At the hybrid DFT (HSE06) level, Li on Cd's site in Cu2CdGeSe2S2 (space group Fmm2) shows an acceptor ionization energy (1-/0) of 0.05 eV and an E_CBM - E(1-/0) of 1.17 eV. At the r²SCAN+U level, CoCdP4O12 (space group No. 15) shows a mean net atomic charge of Cd from Bader analysis of 1.50 e, a mean net atomic charge of Co from Bader analysis of 1.53 e, a mean net atomic charge of P from Bader analysis of 3.88 e and a mean net atomic charge of O from Bader analysis of -1.55 e. At the DFT (r2SCAN) level, Np2SrCsO7 (space group No. 123) shows a magnetic moment per atom of 0.1 μ_B/atom. According to r²SCAN+rVV10 with HSE06 band edges, a N vacancy in CuC3NH4I (space group No. 2) (μ_i fixed by the host's decomposition phases) has an E_form (E_F at midgap) of 0.52 eV. According to DFT (PBEsol), B-ditantalum pentoxide (+0.5% equibiaxial strain in (001)) has a theoretical minimum direct band gap of 3.303 eV. As measured, unstrained Ta2O5 (Amm2) has a band gap of 4.0 eV (powder, diffuse reflectance). According to r²SCAN+rVV10, a-(TiO2)0.743(Nb2O5)0.047(TeO2)0.209 (remark: a learned potential made the glass) has an electronic dielectric constant ε_el of 5.02 and a relative permittivity ε_r (static) of 25.5. According to DFT (r2SCAN), SnCs (space group No. 218) (T/K = 300) has a size of cubic forces relative to harmonic forces in per cent for classical thermal motion of 24, a percentage contribution of four-phonon processes to the scattering of heat-carrying phonons of 8 and a coherence contribution to lattice thermal conductivity in percent of 45. At the SevenNet-l3i5 (machine-learned potential) level, ordered Sn0.8Ge0.2Se2 (space group No. 12) (remark: doubtful: it includes the strain energy of another functional's geometry) shows a formation energy from the elements of -0.3 eV atom⁻¹. According to DFT (r2SCAN), CoRh5Ir2 (space group I4/mmm) has a maximum spin moment within an atomic sphere of 2.18 Bohr magnetons. At the DFT (r2SCAN) level, La2MgIr4Ga3 (space group P-4m2) shows an interband ε_2 averaged over 800–2500 nm of 28. According to r²SCAN+U, ordered Na0.5Li0.5CeBr4 (space group No. 10) has a volume per atom of 34 Å^3/atom. At the r²SCAN+D3(BJ) level, C2H5N7O4 (space group No. 14) (at 1.5 GPa) shows a volume per atom of 9 Å^3/atom. When C2H5N7O4 (P21/c) at ambient pressure is measured, the volume is 9.37 Å³/atom (153 K, diffraction). At the hybrid DFT (HSE06) level, the complex formed by As on a lattice site and As on a lattice site in diamond-cubic germanium shows a net spin moment at charge +2 of 0 Bohr magnetons, a net spin moment at charge +1 of 1 Bohr magnetons and a net spin moment at charge 0 of 0 Bohr magnetons. According to DFT (r2SCAN), ScTlS2 (space group No. 194) has a Pugh's ductility index (B/G) of 1.78, a longitudinal elastic wave velocity (v_l) of 4.17 km/s, a shear sound velocity of 2.36 km/s, a mean acoustic wave velocity of 2.62 km/s, a Debye temperature of 274 K and a lower limit of lattice thermal conductivity of 0.61 W/(m·K). According to r²SCAN with HSE06 band edges, interstitial H in stannite-type copper cadmium tin sulphide (under the most favorable growth conditions for the defect) has a ΔE_f(q = +1) with the Fermi energy at the VBM of 0.85 eV, a ΔE_f(q = 0) with the Fermi energy at the VBM of 1.90 eV and a ΔE_f(q = -1) with the Fermi energy at the VBM of 3.04 eV. At the DFT (r2SCAN) level, In2AuY (space group No. 123) shows a volume per atom of 23 Å^3/atom. According to DFT (r2SCAN), K2CuHgF6 (space group I4/m) has an E_hull of 14 meV per atom, an E_coh of 3.40 eV atom⁻¹, a ρ of 4.93 g/cc and a formation energy per atom including spin-orbit coupling of -2.265 eV atom⁻¹. According to r²SCAN+rVV10, CuYTe2 (space group No. 62) has a formation energy from the elements of -1.0 eV atom⁻¹. According to r²SCAN+rVV10, GaNiSc (space group No. 74) has a DOS near E_F (about ±0.4 eV) of 0.626 states/eV per atom. At the r²SCAN+SOC level, holes in BaCuBi (space group P63/mmc) (remark: The undoped crystal's own electrons and holes change the coefficient by 10 μV/K or more up to 10²⁰ per cm³ at 300 K, up to 10²⁰ at 600 K and up to 10²⁰ at 900 K, and the second set's often at heavier doping and lower temperature too. Those values, of which some even have their sign reversed, hang on the overlap, and on giving electrons and holes the same relaxation time. r2SCAN can close a real gap) shows a (S²σ/τ)_max at room temperature of 1.3 ×10¹⁰ W/(m K² s) and a (S²σ/τ)_max at T = 600 K of 4.8 ×10¹⁰ W/(m K² s). According to DFT (r2SCAN), the Ir3MnLa2 (01-12) surface (space group No. 166) (outermost layer half a layer of MnIr, subsurface La) has an electron work function of 3.1 eV. At the r²SCAN+U level, a (100) slab of Na2MnP2O7 (disodium manganese diphosphate) (space group No. 2) (outermost layer O, subsurface MnO) shows an outward displacement of the outermost O atoms relative to the slab centre of 0.02 Å. According to r²SCAN+SOC, Bi2YK3Te6 (space group No. 12) has a spin splitting of the valence band of 0.00 meV, a linear spin-splitting coefficient for holes of 0.00 eV Å, a conduction-band spin splitting Δ_c of 0.00 meV and a spin-splitting parameter α of the conduction band of 0.00 eV Å. According to DFT (r2SCAN), the (Bi_Tb + Tb_Bi) defect complex in BiTb2O2 (space group No. 139) (charge: 0) has an E_f (close antisite pair) of 7.96 eV.